Formula, Space group, Case, Functional, Remark, Result, experiment
RbTaOF4, C2/m, -, r²SCAN+rVV10, -, ρ_calc 5.55 g/cm^3; formation energy with respect to competing phases 36 meV/atom; E_coh 5.65 eV per atom, -
Cs2KAuO, Cmcm, -, r²SCAN+rVV10, -, ρ_calc 5.17 g/cm^3; formation energy with respect to competing phases 39 meV/atom; E_coh 2.66 eV per atom, -
Cs2NaI, "Fm-3m, cubic", -, HSE, -, computed electronic band gap 1.07 eV, -
ScAl2SbTe6, Pm, -, r²SCAN+D3, -, ρ_calc 5.10 g/cm^3, -
MgZnSSe, Pmm2, "+2.4% biaxial strain in the (010) plane, other dimensions held", GLLB-SC, -, electron effective mass m* 0.22 m₀, -
rock-salt ZrN, "Fm-3m, cubic", at 8 GPa, DFT-LDA, -, "density of states within about 0.2 eV of the Fermi energy 0.316 states/eV per atom; Fermi-surface average of v_F 10.62 10⁵ m/s; direction-averaged Drude plasma frequency 9.104 eV; bulk resistivity × MFP, directional mean 6.458 10⁻¹⁶ Ω m²", "ZrN (Fm-3m): plasma energy = 7.66 eV (film, 295 K, Drude-Lorentz fit to published optical spectra)"
Ag2AuIn5Bi, "P3m1, trigonal", -, r²SCAN, -, net magnetic moment μ 0.00 μB per atom, -
zircon-type LuVO4, -, at 3 GPa, GGA-PBEsol, -, ΔV/V_0 -1.923 %, -
LiBiOS, P4/nmm, -, r²SCAN+rVV10, -, E_f -1.25 eV per atom, -
BiSbTe3, -, "sheet, two layers, turned 180°, Te over Te", HSE, doubtful, E_vac − E_CBM 4.13 eV, -
Pb2NbRuO6, "P4/mmm, tetragonal", -, GGA-PBE, -, mean atomic volume 13.1 Å3/atom, -
Zn2SeTe, "P-4m2, tetragonal", -3.6% biaxial strain in the (001) plane, MACE-MPA-0 (machine-learned potential), -, mean atomic volume 25.9 Å3/atom, -